Formula & Symmetry & Case & Method & Calculated VBM–CBM gap [eV] & lab value \\
\hline
Sn3SeS2 & Pnma & - & HSE06 & 1.07 & - \\
YInO3 (yttrium indium oxide) & Pnma & ε_biax = -1.5% in the (001) plane & DSH+SOC & 5.54 & unstrained YInO3 (P63cm): band gap = 3.8 eV (powder, diffuse reflectance edge) \\
SbOCl (antimony oxychloride) & I4_1/a & - & r2SCAN+rVV10 & 3.29 & - \\
B-vanadium pentoxide & - & - & DD-r2SCANH & 2.37 & V2O5 (orthorhombic layered (Pmmn)): optical gap = 2.3 eV (single crystal, 300 K, transmission EELS) \\
LiBSe2 & I-42d & - & HSE06 & 2.83 & - \\
Y3SnSe2 (yttrium tin selenide) & C2/c & - & HSE06 & 0.00 & - \\
BaZn2Ge2 (barium zinc germanide) & Fmmm & - & HSE12s & 0.00 & - \\
Ac2AgSbO6 & C2/m & - & HSE06 & 2.74 & - \\
GaAlB2N4 & R3m & at 5 gigapascals & HSE06 & 3.99 & - \\
Ge6SSe3Te2 & P3m1 & - & HSE06 & 0.71 & - \\
CsFeInF6 (cesium iron indium fluoride) & C2 & - & HSE06 & 2.82 & - \\
Sc6BiAs2P3 & C2/m & - & HSE06 & 0.00 & - \\